formula  space group  case  theory  remark  result  experimental value
orthorhombic BaTi2O5  Pnma, orthorhombic  [010] axis strained uniaxially by +1.6%  DFT-HSE06  -  computed E_g (direct) 4.618 eV  -
orthorhombic CaMn3Ge  Pmma, orthorhombic  -  DFT-r2SCAN  -  formation energy -0.34 eV per atom  -
monoclinic La3Pd2Al4  C2/m, monoclinic  -  DFT-r2SCAN  -  shear modulus 36.3 GPa; Young's modulus 92.9 GPa; transverse contraction ratio 0.28; density ρ 5.80 g cm⁻³; modulus of hydrostatic compression 69.0 GPa; universal elastic anisotropy index 0.21  -
orthorhombic Cu6TaO8  F222, orthorhombic  -  r2SCAN+U  -  net spin magnetisation including spin-orbit coupling 1.01 μB per formula unit  -
tetragonal Y2MnRh4Ge3  P-4m2, tetragonal  -  DFT-r2SCAN  -  electric field gradient (EFG) V_zz at yttrium nuclei 2.09 ×10²¹ V/m²; Y-site field-gradient asymmetry parameter 0.38; electric field gradient (EFG) V_zz at manganese nuclei 1.26 ×10²¹ V/m²; Mn-site field-gradient asymmetry parameter 0.00; magnitude of the Mn quadrupole coupling constant 10.1 MHz; highest ν_NQR(Mn) 3.02 MHz  -
cubic Mg32BC15  Im-3m, cubic  -  r2SCANh  -  average volume per atom 13.4 Å³ per atom  -
tetragonal Cr5Ge3  I4/mcm, tetragonal  600 K  DFT-r2SCAN  -  third-order anharmonic force in classically sampled thermal configurations as a percent of the harmonic force 28; percent 4-phonon contribution to τ⁻¹ of heat-carrying phonons 17; percent of lattice heat conduction due to interband phonon tunneling 37  -
ScMg2Au3  P-3m1  -  DFT-r2SCAN  -  stiffness coefficient c11 156 GPa; stiffness coefficient c12 76.2 GPa; stiffness coefficient c13 64.6 GPa; stiffness coefficient c33 174 GPa; stiffness coefficient c44 30.1 GPa; stiffness coefficient c14 13.5 GPa  -
wurtz-stannite Ag2CdSiS4  -  -  PBE0  -  computed E_gap 2.93 eV  band gap = 2.56 eV (powder, diffuse reflectance)
monoclinic CoZrRuO6  P2/m, monoclinic  -  r2SCAN+U  -  density ρ 5.95 g cm⁻³; ΔE vs. competing phases 78 meV atom⁻¹  -
cubic Mg6MnSe8  Fm-3m, cubic  600 K  DFT-r2SCAN  -  lattice thermal conductivity 1.9 W/m-K; lattice contribution to thermal conductivity in the isotopically pure limit 1.9 W/m-K; phonon thermal conductivity κ_ph in grains of size 100 nm 1.6 W/m-K; lattice heat diffusivity 0.98 mm²/s; isochoric volumetric heat capacity 1.91 MJ/(m³ K); anharmonic linewidth/frequency (heat-capacity-weighted, %) 5.6  -
Si→As substitution at the NiSi2/Si(111) interface (type B)  -  at a coverage of 1.95 × 10¹⁴ atoms cm⁻²  DFT-r2SCAN  an idealized interface; this method failed its lab check  segregation energy from bulk Si -0.50 eV; segregation energy E_seg from the NiSi2 interior -0.98 eV; site energy inside NiSi2 with respect to that inside Si 0.48 eV; dopant-induced shift of the electron Schottky barrier -0.59 eV  -
corundum-type In2O3  R-3c, rhombohedral  -  G₀W₀@r2SCAN (with r2SCAN's spin-orbit coupling added)  -  minimum vertical band gap from one-shot GW with spin-orbit coupling 3.03 eV; smallest vertical gap minus band gap by single-shot GW including spin-orbit effects 0.04 eV  -
orthorhombic Ca2Ga2O5  Pbca, orthorhombic  -  a photodiode's simulation (drift-diffusion, with HSE06's gap and AMSET on r2SCAN's bands)  -  photodiode 3 dB bandwidth 0.43 GHz; bandwidth × quantum efficiency 0.37 GHz; photocurrent density at saturation 166.1 A/cm²; QE at 248 nm 88 %  -
triclinic Cd3PuO6  P-1, triclinic  -  r2SCAN+U  -  formation energy -1.82 eV per atom  -
Li (110)/TiB (210)  -  -  r2SCAN+rVV10  -  work of separation per unit area 1.95 J/m^2; shortest nearest-neighbour distance across the interface 2.23 Å; contact potential -1.11 eV  -